DFT results

At the HSE level, Tb4Si2O7S3 (I4_1/amd) (remark: 4f levels left out) shows a theoretical electronic band gap of 3.61 eV. At the r2SCAN+U+rVV10 level, CdNiCl4 (C2/m) shows a density-of-states mass md* for holes of 4.7 m₀, a hole effective density of states (Nv) at 300 K of 2.6e+20 cm^-3 and a spacing between the uppermost valence band and the next one of like spin of 0.01 eV. According to r2SCAN+rVV10, BaGd2Se4 (Pnma) (at 300 kelvin) has a phonon frequency below which 50% of the heat is carried for a grain size of 100 nm of 49 cm⁻¹ and a phonon frequency below which 90% of the heat is carried for a grain size of 100 nm of 106 cm⁻¹. According to r²SCAN, ordered ZnIn0.5Ga2.5 (Immm) has a bulk modulus of 56 GPa. According to r²SCAN, Li4RhSnO6 (C2) has an E above hull of 12 meV/atom, a cohesive energy Ec of 4.48 eV per atom, a theoretical density of 5.03 g/cm³ and a SOC-corrected formation energy of -1.811 eV per atom. According to r2SCAN+rVV10, La3SbN (P4/mbm) has a formation enthalpy of -1.27 eV per atom. At the r2SCAN+rVV10 level, K2MgHfSe4 (P2/m) shows an electron density-of-states effective mass of 1.4 m₀, an electron effective density of states (Nc) at 300 K of 4.1e+19 cm^-3, an energy offset of the second conduction band from the first of 1.24 eV, an effective mass of holes of 0.88 m₀, a density-of-states mass md* for holes of 2.0 m₀ and a hole effective density of states (Nv) at 300 K of 6.9e+19 cm^-3. According to r²SCAN, the (110) surface of SmCu4Ag (F-43m) (ending in half a plane of Cu over SmCu2Ag) has a mean tensile surface stress (τ11 + τ22)/2 of 1.1 N/m. At the r2SCAN+U level, Ti4V(PO4)6 (R-3) shows a modulus of rigidity (G) of 61.8 GPa, a Young modulus of 158 GPa, a Poisson ratio of 0.28, a theoretical density of 3.06 g/cm³, a bulk modulus (K) of 112 GPa and a universal elastic anisotropy index of 0.28. At the r2SCAN+U level, MgMn3O7 (R-3) (at 600 kelvin) shows an a-axis lattice thermal conductivity of 20 W/m-K, a lattice thermal conductivity κl in the b direction of 20 W/m-K and a lattice thermal conductivity κl in the c direction of 4.8 W/m-K. At the r2SCAN+rVV10 with HSE06 band edges level, Cl on S's site in Tl4SiS4 (Cc) (site 4a at 0.35 0.35 0.63, in the growth that favours it most) (remark: further charges may be stable) shows a defect formation energy at the valence band maximum (q = +1) of -0.81 eV and a defect formation energy at the valence band maximum (q = -1) of 2.90 eV. According to r²SCAN, the (100) surface of Lu3BC3 (Cmcm) has a surface energy per unit area of 1.25 J m-2. At the r2SCAN+rVV10 level, C9H18ClN (P21) shows an electron m* at 4° relative to [10−1] of 0.88 m₀, a me*[010] of 1.2 m₀ and an electron m* at 19° relative to [101] of 3.0 m₀. At the r²SCAN level, Ca3Mg2Au3 (P6_3/mcm) shows a N(EF) with SOC of 0.51 per eV per atom. According to r²SCAN, HfZrSi2O8 (I-4m2) has an E above hull of 0.0 meV/atom, a cohesive energy Ec of 7.11 eV per atom, a theoretical density of 5.78 g/cm³ and a SOC-corrected formation energy of -3.435 eV per atom. At the r2SCAN+rVV10 level, Pbcn MgNb2O6(100) on P63/mmc WSe2(0001) shows an ideal work of separation of 0.467 J m-2, a shortest nearest-neighbour distance across the interface of 2.66 Å and an interface dipole of -0.00538 eV. According to HSE, MgGa2SiN4 (Pmn2_1) has a theoretical electronic band gap of 4.49 eV. According to r2SCAN+SOC, TlHgInF2 (P2_1/m) has a r2SCAN+SOC band gap of 0.00 eV. According to r²SCAN, LaAu3Al3 (Pmmn) has a volume per atom of 19.5 Å^3/atom. In the lab, Cr2B (I4/mcm) shows a volume of 9.67 Å³/atom (diffraction). According to r²SCAN, tetragonal Cr2B has a volume per atom of 9.2 Å^3/atom. At the r²SCAN level, the (10-13) surface of Ca2ZnGe3 (P6_3/mmc) shows a surface energy per unit area of 0.89 J m-2. According to r²SCAN, Zr4Ni2Ga5 (P2/m) has a density of electronic states at εF of 0.48 per eV per atom. Experiment gives ZnS (phase not stated) a cohesive energy of 143.4 kcal/mol and a density of 3980 kg/m³ (298 K). At the r²SCAN level, ZnS (P3m1) shows an E above hull of 0.0 meV/atom, a cohesive energy Ec of 3.19 eV per atom and a theoretical density of 4.13 g/cm³. At the r²SCAN level, Ni9GaSi2 (P4/mmm) shows a magnetic moment of 0.12 μB per atom.